Volume, by material and method

C10H22N4O10 (C2). Measurements give 8.73 Å³/atom (130 K, diffraction). Calculations give 8.46 Å³/atom with r2SCAN+rVV10.

La3B2N5 (P21/c). Measurements give 13.70 Å³/atom (diffraction). Calculations give 13.71 Å³/atom with DFT-r2SCAN.

K2PtCl4 (P4/mmm). Experiment gives 29.23 Å³/atom (diffraction). Calculations give 28.63 Å³/atom with PET-OMat-S+D3(BJ) (machine-learned potential), 29.05 Å³/atom with DFT-r2SCAN, 28.5 Å³/atom with PET-OMAD-S (machine-learned potential), 30.95 Å³/atom with DFT-PBE, 25.89 Å³/atom with DFT (LDA), 27.95 Å³/atom with r2SCAN+rVV10, 28.41 Å³/atom with DFT-PBEsol and 28.92 Å³/atom with PET-MAD-S 1.6 (machine-learned potential).

C14H8Br2 (P21). In the lab it is 11.65 Å³/atom (223 K, diffraction). Calculations give 11.16 Å³/atom with r2SCAN+rVV10.

Ce(AsO4)F (Pnma). In the lab it is 14.33 Å³/atom (120 K, diffraction). Calculations give 14.73 Å³/atom with DFT-r2SCAN and 14.56 Å³/atom with r2SCAN+rVV10.

C5H18CeClO10 (P-1). Experiment gives 9.37 Å³/atom (100 K, diffraction). Calculations give 8.92 Å³/atom with r2SCAN+rVV10.

Yb(CH3ON)2(HCO2)3 (C2). In the lab it is 9.70 Å³/atom (293 K, diffraction). Calculations give 9.68 Å³/atom with DFT-r2SCAN.

LaCo13 (Fm-3c). In the lab it is 12.99 Å³/atom (diffraction). Calculations give 12.59 Å³/atom with DFT-r2SCAN.

KLiP2O6 (C2/c). Measurements give 14.09 Å³/atom (diffraction). Calculations give 14.01 Å³/atom with DFT-r2SCAN.

C7H9NO4S (P-1). Measurements give 9.14 Å³/atom (295 K, diffraction). Calculations give 8.72 Å³/atom with r2SCAN+rVV10.

spinel ZnFe2O4 (Fd-3m). Measurements give 10.74 Å³/atom (diffraction). Calculations give 10.75 Å³/atom with PBE+D3, 10.75 Å³/atom with DFT-HSE06, 10.67 Å³/atom with DFT-r2SCAN, 9.38 Å³/atom with DFT-PBEsol, 11.12 Å³/atom with PBE+U, 10.94 Å³/atom with DFT-PBE, 11.15 Å³/atom with BEEF-vdW and 10.72 Å³/atom with PET-OMATPES (a learned potential that was trained on r2SCAN), at its own relaxed structure and not DFT's.

RuSn2 (I4/mcm). In the lab it is 19.37 Å³/atom (diffraction). Calculations give 19.57 Å³/atom with DFT-r2SCAN, 18.89 Å³/atom with DFT (LDA), 20.21 Å³/atom with SevenNet-0 (machine-learned potential), 20.33 Å³/atom with BEEF-vdW, 19.26 Å³/atom with DFT-HSE06, 19.81 Å³/atom with MACE-MPA-0 (machine-learned potential), 19.31 Å³/atom with OFR2 and 19.23 Å³/atom with DFT-PBEsol.